Calculated properties

formula & symmetry & system & experiment & method & remark & result \\
\hline
Al2 Cu2 Ga1 Sr1 & Cmcm & - & - & r²SCAN & - & formation energy -0.35 eV/atom \\
Fe1 Ni10 Pt1 & C2/m & - & - & HSE & - & volume 11.8 Å³/atom \\
TaSe$_{2}$ (tantalum diselenide) & - & free-standing 2D crystal, two layers, parallel, Se over a deeper Se & - & HSE06+D3(BJ) & - & work function 4.76 eV \\
As4 Cd1 In2 Si1 & I$\bar{4}$2m & - & - & r²SCAN & - & mean static permittivity 14.7; mean polar phonon 27 meV; mean phonon 21 meV \\
IrPd2Al4 & Cmmm & - & - & r²SCAN & metallic, and in good metals electrons carry most of the heat & electronic thermal conductivity by Wiedemann Franz at 300 K 66 W/(m K); bulk over shear modulus 2.04; longitudinal sound speed 5.83 km/s; transverse sound speed 3.17 km/s; mean sound speed 3.54 km/s; Debye temperature 425 K; minimum lattice thermal conductivity 1.1 W/(m K) \\
Ga2 Mg1 N4 Si1 & I$\bar{4}$2m & C interstitial defect (C$_{\mathrm{i}}$) & - & the study of a defect in HSE06 (with r2SCAN's lattice and size correction) & - & defect's donor level by HSE06, below the conduction-band bottom 1.35 eV; defect's acceptor level by HSE06, above the valence-band top 3.28 eV; defect's deepest level by HSE06, from the nearer band edge 1.59 eV \\
Ca2CdO2Cl2 & C2/m & - & - & r²SCAN & - & energy above hull 24 meV/atom; cohesive energy 4.38 eV/atom; density 3.52 g/cm³ \\
Ca1 Eu4 F10 & Immm & - & - & r²SCAN & - & magnetisation 1.38 T \\
Ba2 Hf1 N4 Zr1 & I$\bar{4}$ & - & - & HSE & doubtful: it includes the strain energy of another functional's geometry & energy of mixing from BaZrN2 and BaHfN2 in the I-42d structure 0.528 meV/atom \\
HfSi on amorphous Al2O3 & - & - & - & r2SCAN with HSE06 band edges & a learned potential made the glass; doubtful & hole barrier 4.66 eV \\
Ag1 F6 Na2 & P2$_{1}$/c & - & - & r²SCAN & - & elastic constant (C11) 43.5 GPa; elastic constant (C12) 13.9 GPa; elastic constant (C13) 9.4 GPa; elastic constant (C22) 30.5 GPa; elastic constant (C23) 15.8 GPa; elastic constant (C33) 30.5 GPa \\
Cd3 Ir4 Si1 & I4/mmm & - & - & HSE & - & elastic constant C33 262.9 GPa; elastic constant C44 41.54 GPa; Poisson's ratio (Hill average) 0.370; longitudinal speed of sound in a polycrystal 4.271 km/s; transverse speed of sound in a polycrystal 1.941 km/s; elastic Debye temperature 261.4 K \\
Y7Ir2S2 & Imm2 & - & - & r²SCAN & - & absorption of a small sphere in water (400 to 700 nm) 18 μm²/μm³; absorption of a small sphere in water (700 to 1350 nm) 6.6 μm²/μm³ \\
C5H10Br2O2 & P21/c & - & - & r2SCAN+rVV10 & - & elastic constant (C11) 37.7 GPa; elastic constant (C12) 7.0 GPa; elastic constant (C13) 9.7 GPa; elastic constant (C22) 18.2 GPa; elastic constant (C23) 10.9 GPa; elastic constant (C33) 19.7 GPa \\
Cl8 In2 Sr3 & C2/m & - & - & HSE & - & calculated band gap 4.39 eV \\
Br2 Cs2 I4 Pt1 & I4/mmm & - & - & r2SCAN+rVV10 & - & energy above hull 9 meV/atom; cohesive energy 2.88 eV/atom; density 5.45 g/cm³; formation energy with spin-orbit coupling -1.039 eV/atom \\
MgIn$_{2}$S$_{4}$ (magnesium indium sulfide) & Fd$\bar{3}$m & at 300 K & - & r²SCAN & - & frequency below which heat is carried (50%) 33 cm-1; frequency below which heat is carried (90%) 93 cm-1 \\
Cr3 Na3 S8 Si1 & R$\bar{3}$m & - & - & HSE & - & calculated least direct gap 2.22 eV \\
SiP (silicon phosphide) & R3m & - & SiP (Cmc21): band gap = 1.71 eV & HSE06+D3(BJ) & - & calculated smallest direct gap 2.730 eV \\
Co3 Sc2 Si1 & P6$_{3}$/mmc & - & - & GGA-PBEsol & - & bulk modulus 171 GPa \\
C1 O1 Te1 & R3m & +1% uniaxial strain along [11-20] & - & HSE06+D3 & - & lattice constant c 6.307 Å; density 2.833 g/cm³; mean distance to the nearest neighbour 1.413 Å; shortest distance from C to its first shell of neighbours 1.156 Å; longest distance from C to its first shell of neighbours 1.156 Å; mean transverse strain -0.178 % \\
In1 Mg1 & P4/mmm & - & - & GGA-PBEsol & - & formation energy -0.12 eV/atom \\
Al2 Cr1 S4 & Imma & - & - & r²SCAN & - & elastic constant (C44) 56.0 GPa; elastic constant (C55) 51.6 GPa; elastic constant (C66) 28.0 GPa \\
Ga1 In3 Nb4 Pt4 & P$\bar{4}$3m & (310) surface & - & r2SCAN+rVV10 & - & surface energy 2.48 J/m2 \\
Sr5Cd2Sb5F & Cmcm & - & - & r2SCAN+rVV10 & - & electrons per atom (filled shells, Cd 4d) 10; band centre from the Fermi level (filled shells, Cd 4d) -9.12 eV; electrons per atom (filled shells, Sb 5s) 1.8; band centre from the Fermi level (filled shells, Sb 5s) -9.01 eV; electrons per atom (filled shells, Sb 5p) 4.6; band centre from the Fermi level (filled shells, Sb 5p) -2.04 eV \\
Bi2 Cs2 O5 & P1 & - & - & MACE-MPA-0 (machine-learned potential) & doubtful: it relaxed to a cell whose proportions differ from the given one's by over 8% & shear modulus (Hill average) 8.96 GPa; Young's modulus (Hill average) 23.04 GPa; Poisson's ratio (Hill average) 0.286; longitudinal speed of sound in a polycrystal 2.273 km/s; transverse speed of sound in a polycrystal 1.244 km/s; elastic Debye temperature 142.5 K \\
B2 Ni5 Si1 & I4/mcm & (001) surface, no spin & - & r²SCAN & - & surface energy 2.09 J/m2 \\
Ge3 La2 Mg1 Pd4 & P$\bar{4}$m2 & - & - & r²SCAN & - & permittivity at 633 nm (ε1) -0.89; permittivity at 633 nm (ε2) 12 \\
B2 Co3 Sm1 & P6/mmm & - & - & r²SCAN & - & nearest neighbours (Co–B) 2.08 Å; nearest neighbours (Sm–B) 2.94 Å \\
La8MgZn2 & C2/m & - & - & r²SCAN & - & field gradient Vzz (Mg) 0.52 ×10²¹ V/m²; field gradient's asymmetry (Mg) 0.39; quadrupole coupling size (Mg) 2.51 MHz; highest NQR line (Mg) 0.733 MHz; field gradient Vzz (Zn) -0.86 ×10²¹ V/m²; field gradient's asymmetry (Zn) 0.64 \\
Fm-3m ScSb(100) on I41/a BaMoO4(001) & - & - & - & r2SCAN+rVV10 with HSE06 band edges & this method failed a lab check: a barrier's change between two metals on one substrate & electron barrier 0.743 eV; hole barrier 4.78 eV \\
Fe4 Hf1 Mo1 & F$\bar{4}$3m & - & - & r²SCAN & - & formation energy -0.02 eV/atom \\